Computed values

compound	space group	system	method	remark	result	lab value
Rb2SrNb6Cl18	R-3	-	r²SCAN+rVV10	-	volume per atom 24.3 Å³ per atom	-
monoclinic BiPaHfO6	C2/m	(13-1) surface	r²SCAN	-	specific surface energy 0.79 J/m²	-
tetragonal RbAgO	I4/mmm	-	HSE	-	calculated band gap 2.85 eV	-
BiPd2F8	C2/m	-	r²SCAN	-	mean-field ordering temperature 183 K	-
orthorhombic Mg2PtO4	Imma	-	Kwant, on bands from HSE06 with spin-orbit coupling	or less	J_tunnel at 0.3 V reverse bias -6 log₁₀ of A/cm²	-
orthorhombic MoPtNi2	Pnma	-	HSE12s	-	DOS within ~0.4 eV of EF 0.524 states/eV per atom	-
cubic CsRb3V4F12	Im-3m	-	r²SCAN+U	-	theoretical density 4.57 g/cc; ΔE vs. competing phases 3 meV per atom	-
rhombohedral BaZrAs2	R3m	-	r²SCAN+rVV10	-	spectral width of the hyperbolic regime 0.01 eV; average imaginary part of the interband relative permittivity (800–2500 nm) 12	-
YLuAl2O6	P-3m1	on the lattice of YLuSc2O6	r²SCAN+rVV10	-	calculated band gap 3.32 eV	-
NaCl-type ThP	-	-	r²SCAN	-	elastic constant C11 272 GPa; elastic constant C12 39.2 GPa; elastic constant C44 34.6 GPa	-
ZrMn2O6	P-31m	at 7.5 GPa	GGA-PBEsol	not the ground state	magnetic moment per atom 0.67 Bohr magnetons per atom	-
hexagonal La3CoGa3Sn2	P-62m	-	r²SCAN	-	calculated band gap 0.00 eV	-
tetragonal CuGaI4	I-4	-	r²SCAN	-	powder SHG coefficient 20.6 pm/V; maximum SHG coefficient d for parallel pump and harmonic polarizations 28.1 pm/V; Miller coefficient 0.356 pm/V	-
BaSrNiSbO6	F-43m	-	LDA	-	calculated band gap 0.00 eV	-
tetragonal ErVO4	I41/amd	-	r²SCAN+D3	-	stiffness matrix element C33 341 GPa; stiffness matrix element C44 51.8 GPa; stiffness matrix element C66 20.4 GPa	C33 313 GPa (Brillouin scattering), C44 50.1 GPa (Brillouin scattering), C66 17.7 GPa (Brillouin scattering)
monoclinic RhTeBr	C2/m	ultrathin sheet, 2 monolayers	HSE06+D3	-	cleavage energy 0.26 J/m²	-
orthorhombic Ba2GdInTe5	Cmc21	-	GGA-PBE	-	volume per atom 37.5 Å³ per atom	volume 35.32 Å³/atom (153 K, diffraction)
β-Al1.25In0.25Ga0.5O3/β-Al1.5In0.25Ga0.25O3 heterostructure on β-Al1.5Ga0.5O3(−201)	-	-	a dielectric-dependent hybrid + spin-orbit coupling	-	conduction-band edge of β-Al1.5In0.25Ga0.25O3 above that of β-Al1.25In0.25Ga0.5O3 0.263 eV; calculated energy gap of β-Al1.25In0.25Ga0.5O3 6.08 eV; calculated energy gap of β-Al1.5In0.25Ga0.25O3 6.41 eV	-
monoclinic BeAlSiO4(OH)	P21/c	n-type carriers	HSE06 + spin-orbit coupling	-	Seebeck coefficient at 300 K and a carrier concentration of 1e+18 cm⁻³ -396 uV/K; Seebeck coefficient at 300 K and a carrier concentration of 1e+19 cm⁻³ -206 uV/K; Seebeck coefficient at 300 K and a carrier concentration of 1e+20 cm⁻³ -66 uV/K	-
β″-MgAl3	-	-	mBEEF	-	volume per atom 17.1 Å³ per atom	-
MoP2O8	P21212	-	r²SCAN+rVV10 and r²SCAN	-	maximum thickness-shear-mode (TSM) coupling coefficient k² 0.1 %; maximum e31,f 0.06 C/m²; maximum piezoelectric energy-harvesting figure of merit (FOM) 0.05 GPa	-
Cs3AcPu2Se6	C2/m	-	r²SCAN+rVV10	-	zz component of the Ac electric-field-gradient tensor in its principal axis system 15.4 ×10²¹ V/m²; electric field gradient asymmetry η at the actinium nucleus 0.04	-
tetragonal ScZr6In	P4/mmm	-	r²SCAN	-	ε2^inter(0.5 eV) 84; ε2^inter(0.75 eV) 63; ε2^inter(1 eV) 45; ε2^inter(1.25 eV) 41; ε2^inter(1.5 eV) 35; ε2^inter(2 eV) 22	-
hexagonal HoPtAs	P63/mmc	-	r²SCAN	-	phonon cutoff energy 31 meV	-